Calculated properties

Crystal & Space group & System & Theory & Remark & Result & experiment \\
\hline
monoclinic Be2ZnCdS4 & #6 & same cell size and shape as Be2ZnCdSe4 & PBEsol & - & theoretical band gap 1.97 eV & - \\
LiCu2TaSeS3 & Ima2 & - & MACE-MPA-0 (machine-learned potential) & - & transverse sound velocity vt of the polycrystalline aggregate 1.793 km/s; Debye temperature ΘD from the average sound velocity 204.8 K & - \\
τ-MnAl & #123 & - & r2SCAN+rVV10 & - & DOS within ~0.4 eV of EF 0.514 states/eV per atom; spin polarisation near the Fermi level -42.35 %; largest single-site spin moment (m_max) 2.858 μ_B & MnAl (τ, P4/mmm): ordered moment 1.94 μB (for Mn) \\
orthorhombic SrInSnBi & #47 & - & r2SCAN+rVV10 & - & shear modulus G 19.6 GPa; E-modulus 51.0 GPa; Poisson's coefficient ν 0.30; calculated density 7.51 g/cm³; bulk modulus B 42.8 GPa; universal anisotropy index A^U 0.41 & - \\
orthorhombic ZrIrSi & #62 & - & PET-MAD-S 1.6 (machine-learned potential) & - & Voigt–Reuss–Hill shear modulus 88.11 GPa; E_VRH 225.1 GPa; ν (Hill average) 0.277; polycrystalline longitudinal sound velocity 5.164 km/s; transverse sound velocity vt of the polycrystalline aggregate 2.866 km/s; Debye temperature ΘD from the average sound velocity 376.6 K & - \\
silver indium selenide (110)/sodium selenide (110) interface & - & - & r2SCAN+rVV10 & - & work of separation 0.59 J m-2; shortest film–substrate distance 2.63 Å; dipole-induced potential shift at the interface 1.29 eV & - \\
orthorhombic Ta2Cr4Si5 & #72 & - & PBEsol & - & pressure coefficient of the highest zone-center phonon frequency 3.43 cm⁻¹ per GPa; Grüneisen constant of the highest-wavenumber vibration at the Brillouin zone centre 1.50; pressure slope dν/dP of the highest-wavenumber Raman band 3.43 cm⁻¹ per GPa; lowest mode Grüneisen parameter among Γ-point phonons above 50 cm⁻¹ 1.15; bulk modulus B under hydrostatic conditions 233 GPa; maximum zone-center phonon frequency without the nonanalytic correction 533 cm-1 & - \\
monoclinic K2CeCl6 & #12 & - & r2SCAN+rVV10 & - & theoretical band gap 1.99 eV & - \\
tetragonal In3GaP4 & #121 & neutral interstitial copper atom, 32 atoms per supercell & HSE06 & - & theoretical largest eigenvalue gap in the neighborhood of the Fermi level 1.449 eV; theoretical electronic gap between occupied and empty levels 0.000 eV & In0.75Ga0.25P (P63mc): band gap 1.6 eV (nanostructure, 10 K, photoluminescence assigned to band-to-band emission) \\
hexagonal CaO & #194 & - & PBEsol & - & V/N 13.5 Å^3/atom & CaO (Fm-3m): volume 13.92 Å³/atom (298 K, diffraction) \\
monoclinic NaAuS4O14 & #14 & - & r²SCAN & - & average atomic basin volume of sodium from Bader analysis 8.5 Å^3; average atomic basin volume of gold from Bader analysis 18.5 Å^3; average atomic basin volume of sulfur from Bader analysis 3.9 Å^3; average atomic basin volume of oxygen from Bader analysis 17.0 Å^3 & - \\
rhombohedral Ta2W3Mn & #166 & - & HSE06 & doubtful & formation energy from the elements 0.14 eV/atom & - \\
orthorhombic GeBi2S2Te2 & #44 & - & PET-MAD-S 1.6 (machine-learned potential) & - & V/N 30.4 Å^3/atom & - \\
cubic W3Te & #223 & - & HSE06 & - & theoretical band gap 0.00 eV & - \\
orthorhombic YBO3 & #62 & - & r²SCAN & - & calculated density 4.09 g/cm³; energy relative to competing phases 44 meV atom⁻¹; cohesive energy (E_coh) 7.10 eV/atom & - \\
monoclinic BaMnV2O8 & #12 & - & r2SCAN+U & - & net spin moment 0.25 μB per atom & - \\
SrCaO2 & I41/amd & - & r²SCAN & - & elastic constant C11 200 GPa; elastic constant C12 52.3 GPa; elastic constant C13 54.8 GPa; elastic constant C33 210 GPa; elastic constant C44 64.5 GPa; elastic constant C66 63.2 GPa & - \\
AlSb0.875P0.125/Mg0.125Zn0.875Te heterojunction on InAs(110) & - & - & HSE06 with spin–orbit coupling & - & valence band offset of AlSb0.875P0.125 with respect to Mg0.125Zn0.875Te 0.433 eV; theoretical Eg(AlP0.125Sb0.875) 1.444 eV; theoretical Eg(Zn0.875Mg0.125Te) 2.029 eV & - \\
indium fluoride (01-12)/gallium arsenide (110) junction & - & - & r2SCAN+rVV10 with HSE06 band edges & - & valence band offset of InF3 with respect to GaAs -5.27 eV; conduction band offset of InF3 with respect to GaAs -0.133 eV & - \\
orthorhombic Pb4SeS3 & #65 & - & r2SCAN+rVV10 shifted to the HSE06 gap & - & refractive index along the a axis at 589 nm 4.72; nb(589 nm) 4.72; refractive index for 589 nm light polarised parallel to the c-axis 4.73 & - \\
tetragonal Hf4Ta4TeSe3 & #107 & - & HSEsol & - & theoretical band gap 0.00 eV & - \\
tetragonal Mo8Fe & #139 & - & r²SCAN & - & net spin moment 0.00 μB per atom & - \\
monoclinic BaCaGaGeN & #11 & - & r²SCAN & - & spectral reflectance R(λ) at 450 nm 40 %; spectral reflectance R(λ) at 550 nm 40 %; spectral reflectance R(λ) at 633 nm 36 %; spectral reflectance R(λ) at 650 nm 36 % & - \\
orthorhombic Y2WO6 & #19 & interstitial hydrogen atom & r2SCAN with HSE06 band edges & - & E(+/0) - E_VBM 4.10 eV; E_CBM - E(+/0) 0.89 eV; E(0/-) - E_VBM 4.40 eV; E_CBM - E(0/-) 0.58 eV & - \\
c-BAs & - & temperature: 300 & PBEsol & - & phonon thermal conductivity κph in the best heat-conducting direction at room temperature (Boltzmann transport, PBEsol functional) 1245.94 W/(m K); directionally averaged isotopically pure lattice thermal conductivity κ_lat at room temperature from the Boltzmann transport equation with the PBEsol functional 1431.88 W/(m K); four-phonon scattering fraction for heat-carrying phonons at room temperature (BTE, PBEsol) 25.2 %; MFP above which phonons contribute half of κL at room temperature from the Boltzmann transport equation with PBEsol 1133.2 nm; PBEsol lattice thermal conductivity κa at room temperature from the Peierls–Boltzmann equation 1245.94 W/(m K); κph,b (300 K, PBEsol BTE) 1245.94 W/(m K) & thermal conductivity 1000 W/(m K) (zincblende, single crystal, grown by CVT with NH4I) \\
Si2CN4(100)/lanthanum oxyorthosilicate (010) interface & - & - & r2SCAN+rVV10 & - & work of separation 1.30 J m-2; shortest film–substrate distance 1.65 Å; dipole-induced potential shift at the interface 1.51 eV & - \\
rhombohedral MgCrIn4Se8 & #160 & - & PBEsol+DMFT & - & long-time d-shell moment in the paramagnet (maximum over sites) 3.775 μ_B; maximum equal-time d-shell moment 3.924 μ_B & - \\
rhombohedral YZrCoNiSb2 & #160 & - & HSE06 & - & theoretical band gap 0.99 eV & - \\
ScPdAgAu & I-4m2 & - & r²SCAN & - & spectral reflectance R(λ) at 450 nm 52 %; spectral reflectance R(λ) at 550 nm 47 %; spectral reflectance R(λ) at 633 nm 49 %; spectral reflectance R(λ) at 650 nm 50 % & - \\
tetragonal Ti3Te & #82 & - & r²SCAN & - & plasma frequency 1.38 eV; root-mean-square Fermi velocity 1.41 ×10⁵ m/s; λ × ρ0 40.5 ×10⁻¹⁶ Ω m²; min. plasma freq. 1.36 eV; largest intraband plasma frequency 1.43 eV; electrical resistivity times electron mean free path (ρ·λ) for transport along the best axis 40.3 ×10⁻¹⁶ Ω m² & - \\
tetragonal CoRh4Al5 & #123 & - & r²SCAN & - & net spin moment 0.05 μB per atom & - \\
orthorhombic Y3Sc4Ga4 & #71 & - & r²SCAN & - & V/N 23.4 Å^3/atom & - \\